crystal & symmetry & case & theory & remark & result & lab value \\
\hline
C$_{10}$H$_{12}$F$_6$NO$_2$P & P$\bar{1}$, #2 & - & HSE06 hybrid DFT & - & computed least direct gap 3.03 eV; computed band gap with spin-orbit coupling 2.98 eV & - \\
Ag$_3$(SeO$_4$)F & P$\bar{4}$3m, #215 & - & HSE06 hybrid DFT & - & computed least direct gap 2.94 eV & - \\
KInS$_2$ (potassium indium sulfide) & C2/c, #15 & structure from r2SCAN with the rVV10 vdW correction & G0W0@HSE06 & - & computed least direct gap 4.11 eV & - \\
Mn2Sc2O7 & Fd-3m & - & HSE06 hybrid DFT & - & computed least direct gap 2.95 eV & - \\
Cs$_4$Mg$_3$Cd$_3$Te$_8$ (cesium magnesium cadmium telluride) & I222, #23 & - & HSE06 hybrid DFT & - & computed least direct gap 2.92 eV; computed band gap with spin-orbit coupling 2.66 eV & - \\
tetragonal BiOI & - & - & HSE06 hybrid DFT & it relaxed far from the starting structure & computed least direct gap 2.76 eV & smallest direct gap = 1.94 eV (298 K, optical absorption) \\
Rb2CuVS4 & Fddd & - & HSE06+D3 & - & computed least direct gap 2.63 eV & - \\
Cd$_2$AsI & Pna2$_1$, #33 & - & HSE06 hybrid DFT & - & computed least direct gap 1.56 eV & - \\
n = 3 Ruddlesden-Popper Ca$_4$Mn$_3$O$_{10}$ & - & - & HSE06 hybrid DFT & - & computed least direct gap 2.59 eV & - \\
α-PbO2-type GeO$_2$ & Pbcn, #60 & - & HSE06 hybrid DFT & - & computed least direct gap 3.98 eV; computed band gap with spin-orbit coupling 3.98 eV & GeO2 (rutile, P42/mnm): band gap = 4.68 eV, band gap = 4.68 eV (10 K, optical absorption) \\
WCl$_3$ (tungsten chloride) & P1, #1 & - & HSE06 hybrid DFT & In HSE06's run a moment on W fell from 1.29 to 0.24 μB. In many like cases that we examined, a state that kept its moment lay lower in HSE06, so this gap may be a higher state's, and far off & computed least direct gap 0.93 eV & - \\
Ge$_2$N$_3$H & Cmc2$_1$, #36 & - & HSE06 hybrid DFT & - & computed least direct gap 4.74 eV; computed band gap with spin-orbit coupling 4.56 eV & - \\
ordered Zr$_{0.75}$Ti$_{0.25}$O$_2$ & I$\bar{4}$2m, #121 & - & r2SCANh & - & computed least direct gap 4.95 eV; computed band gap with spin-orbit coupling 4.84 eV; density 5.66 g/cm³; energy above competing phases 23 meV/atom & - \\
RaCaSiO$_4$ & Pnma, #62 & - & HSE06 hybrid DFT & - & computed least direct gap 5.53 eV & - \\
KNiTiS$_3$ (potassium nickel titanium sulfide) & P2$_1$/m, #11 & - & HSE06 hybrid DFT & - & computed least direct gap 1.14 eV & - \\
ordered InSe$_{0.75}$S$_{0.25}$ & Pmn2$_1$, #31 & - & HSE06 hybrid DFT & - & computed least direct gap 1.71 eV; computed band gap with spin-orbit coupling 1.20 eV & - \\
ZnS (zinc sulfide) & Pbam, #55 & - & HSE06 hybrid DFT & - & computed least direct gap 3.47 eV & ZnS (zincblende, F-43m): band gap = 3.68 eV (300 K) \\
Sc$_2$Ge$_2$O$_7$ & Fd$\bar{3}$m, #227 & - & r2SCAN0 & - & computed least direct gap 6.90 eV; computed band gap with spin-orbit coupling 6.78 eV; density 5.31 g/cm³; energy above competing phases -5 meV/atom & - \\
Tl3TaTe4 & I-43m & - & HSE06 hybrid DFT & - & computed least direct gap 2.00 eV; computed band gap with spin-orbit coupling 1.62 eV & - \\
La$_2$YCuTe$_5$ (lanthanum yttrium copper telluride) & Cmc2$_1$, #36 & - & HSE06 hybrid DFT & - & computed least direct gap 0.69 eV; computed band gap with spin-orbit coupling 0.53 eV; computed least direct gap with spin-orbit coupling 0.53 eV & - \\
K$_4$U$_3$Se$_9$ (potassium uranium selenide) & P321, #150 & - & HSE06 hybrid DFT & - & computed least direct gap 1.41 eV & - \\
Cs$_2$LiGa$_3$F$_{12}$ (cesium lithium gallium fluoride) & R$\bar{3}$m, #166 & - & r2SCAN meta-GGA & - & computed least direct gap 6.73 eV & - \\
TiTeO$_4$ & Pnna, #52 & - & r2SCANh & - & computed least direct gap 3.79 eV; density 5.01 g/cm³ & - \\
tetragonal NaNbO$_3$ & P4/mbm, #127 & - & r2SCAN meta-GGA & - & computed least direct gap 2.43 eV & NaNbO3 (Pbcm): smallest direct gap = 4.45 eV (295 K, spectroscopic ellipsometry) \\
CeMn2Ge4O12 & P4/nbm & - & HSE06 hybrid DFT & - & computed least direct gap 1.75 eV & - \\
CsSrRuCl$_6$ (cesium strontium ruthenium chloride) & P312, #149 & - & HSE06 hybrid DFT & - & computed least direct gap 2.25 eV & - \\
CuScSnS$_3$ (copper scandium tin sulfide) & Cmcm, #63 & - & r2SCAN meta-GGA & - & computed least direct gap 1.51 eV; computed band gap with spin-orbit coupling 1.00 eV & - \\
NaHgF$_4$ (sodium mercury fluoride) & C2/m, #12 & - & HSE06 hybrid DFT & - & computed least direct gap 2.32 eV; computed band gap with spin-orbit coupling 2.11 eV & - \\
PbFCl-type LaSeF & - & - & HSE06 hybrid DFT & - & computed least direct gap 1.99 eV & band gap = 2.3 eV (powder, diffuse reflectance) \\
AuRhF$_6$ (gold rhodium fluoride) & C2/m, #12 & - & HSE06 hybrid DFT & - & computed least direct gap 0.94 eV; computed band gap with spin-orbit coupling 0.96 eV; computed least direct gap with spin-orbit coupling 0.97 eV & - \\
SrYAgTe$_3$ (strontium yttrium silver telluride) & Cmcm, #63 & - & HSE06 hybrid DFT & - & computed least direct gap 1.68 eV; computed band gap with spin-orbit coupling 1.16 eV; computed least direct gap with spin-orbit coupling 1.47 eV & - \\
K3La2SmS6 & C2/m & - & HSE06 hybrid DFT & 4f levels left out & computed least direct gap 3.60 eV & - \\